Compound  Symmetry  System  Method  Remark  Result  lab value
tetragonal ordered Y$_{3}$MgAl$_{0.5}$In$_{1.5}$  I4mm  -  DFT (r2SCAN)  -  lowest zone-center optical phonon frequency (negative if imaginary) 63.60 cm⁻¹  -
rhombohedral ZrSe$_{2}$  R$\bar{3}$m  -  DFT (LDA)  -  C$_{33}$ 39.52 GPa; C$_{44}$ 0.83 GPa; Poisson's ratio from the Hill-averaged bulk and shear moduli 0.338  -
monoclinic RbCaVI$_{2}$Cl$_{4}$  C2  in the ferromagnetic phase  B3LYP  -  largest local spin magnetic moment μ$_{spin}$ 1.744 Bohr magnetons  -
Ba2EuAlO5  P2_1, #4  -  DFT (r2SCAN)  -  europium site moment 5.91 Bohr magnetons  -
triclinic NbSeO$_{5}$  P1  -  DFT (r2SCAN)  signs depend on the cell's orientation  second-order non-linear optical coefficient d33 -6.18 pm/V; second-order non-linear optical coefficient d23 -5.53 pm/V; second-order non-linear optical coefficient d13 -5.27 pm/V; second-order non-linear optical coefficient d22 -5.08 pm/V; second-order non-linear optical coefficient d11 -2.61 pm/V; second-order non-linear optical coefficient d32 -2.27 pm/V  -
rhombohedral La$_{6}$RuIr$_{2}$Pd  R3  -  DFT (r2SCAN)  -  C15 2.4 GPa  -
rhombohedral Y$_{8}$P$_{3}$Te$_{3}$S  R$\bar{3}$m  -  r2SCAN+rVV10  -  yttrium 4d density of states at the Fermi energy per eV per yttrium atom 0.61; phosphorus 3p density of states at the Fermi energy per eV per phosphorus atom 0.067; tellurium 5s density of states at the Fermi energy per eV per tellurium atom 0.005; tellurium 5p density of states at the Fermi energy per eV per tellurium atom 0.083; sulfur 3p density of states at the Fermi energy per eV per sulfur atom 0.037  -
rhombohedral HfW$_{2}$Mn$_{9}$  R$\bar{3}$m  -  DFT (r2SCAN)  -  average Bader charge of Hf 1.51 e; average Bader charge of W 0.00 e; average Bader charge of Mn -0.17 e  -
ZnMnF6  R-3  at 600 K  r2SCAN+U  -  third-order anharmonic force in classically sampled thermal configurations as a percent of the harmonic force 25; % of heat-carrying phonon scattering from 4ph processes 20; off-diagonal contribution to lattice thermal conductivity in percent 18  -
rhombohedral AsCl$_{3}$  R$\bar{3}$  -  G0W0+BSE  -  binding energy E$_{b}$ of the lowest-energy direct exciton 1.797 eV; energy of the lowest optically active exciton 4.755 eV; 589 nm refractive index with excitonic contributions included 1.754  -
tetragonal Nb$_{4}$VRu  P4/mmm  -  DFT (PBEsol)  -  density of electronic states g(E) within roughly 0.2 eV on either side of the Fermi level 0.890 states/eV per atom; G$_{H}$ 53.00 GPa; VRH Young's modulus 146.6 GPa; C$_{11}$ 298.3 GPa; C$_{12}$ 181.1 GPa; C$_{13}$ 151.5 GPa  -
diopside-type CaMgGe$_{2}$O$_{6}$  -  CB electrons  HSE06+SOC  -  thermopower at 300 K for a doping level of 1e+18 cm⁻³ -375 μV/K; thermopower at 300 K for a doping level of 1e+19 cm⁻³ -187 μV/K; thermopower at 300 K for a doping level of 1e+20 cm⁻³ -56 μV/K  -
cubic RuAl(110) deposited on cubic CuI(110)  -  -  r2SCAN+rVV10  -  shortest film–substrate distance 2.53 angstrom; interface dipole barrier 0.694 eV  -
tetragonal Sc$_{3}$Ir$_{2}$Ga  P4/mmm  -  DFT (r2SCAN)  -  C11 161 GPa; C12 144 GPa; C13 109 GPa; C33 164 GPa; C44 86.0 GPa; C66 81.4 GPa  -
GeAs4Se8  F-43m  -  hybrid DFT (HSE06)  -  N$_{v}$*K* for holes (HSE06) 4.6; m$_{h}$* in the lightest direction (HSE06) 0.57 m0; HSE06 hole effective mass along the heaviest direction 0.57 m0; minimum vertical separation between the two highest valence bands near the VBM (HSE06) 0.05 eV; assured HSE06 complexity factor for holes 4.6; assured HSE06 hole DOS effective mass 1.57 m0  -
tetragonal Y$_{2}$ScAgN  P4/mmm  -  DFT (r2SCAN)  metallic, and in good metals electrons carry most of the heat  K/μ 1.55; longitudinal sound velocity 5.61 km s⁻¹; shear wave velocity 3.30 km s⁻¹; mean sound velocity v$_{m}$ 3.66 km s⁻¹; Debye characteristic temperature 399 K; minimum phonon thermal conductivity 0.91 W/mK  -
rhombohedral CdSe  R3m  CB electrons  r2SCAN+SOC  -  thermopower at 900 K for a doping level of 1e+18 cm⁻³ -353 μV/K; thermopower at 900 K for a doping level of 1e+19 cm⁻³ -173 μV/K  -
trigonal ordered Mg$_{0.375}$Hg$_{0.125}$Zn$_{0.5}$Te  P3m1  -  GLLB-SC  -  calculated energy band gap 1.2 eV  -
tetragonal Co$_{4}$AgGa$_{5}$  P4/mmm  -  DFT (r2SCAN)  -  colour parameter L* 74; a* (CIELAB colour) 2; color parameter b* 5; chroma in the CIE L*a*b* colour space 5  -
Pm-3m ZrRu(110) on I4mm BaSrTi2O6(100) [perovskite (110)]  -  -  r2SCAN+rVV10 with HSE06 band edges  this method failed a lab check: a barrier's change between two metals on one substrate  E$_{c}$ − E$_{F}$ at the interface 0.10 eV; E$_{F}$ − E$_{v}$ at the interface 3.21 eV  -
tetragonal HfTaGe  P4/nmm  -  hybrid DFT (HSE06)  doubtful: it includes the strain energy of another functional's geometry  heat of formation -0.7 eV per atom  -
orthorhombic PbGa$_{2}$O$_{4}$  Ama2  -  r2SCAN+rVV10 with the gap of HSE06, with independent particles  -  extinction coefficient k of the film at 248 nm 0.26; thin-film refractive index (n) at λ = 248 nm 2.64  -
In2Sn25S51  P3  -  HSE06+D3  -  heat of formation -0.5 eV per atom  -
tetragonal FeNi$_{3}$  P4/mmm  -  DFT (r2SCAN)  -  average volume per atom 11 Å³ per atom  FeNi3 (Pm-3m): volume = 11.14 Å³/atom (diffraction)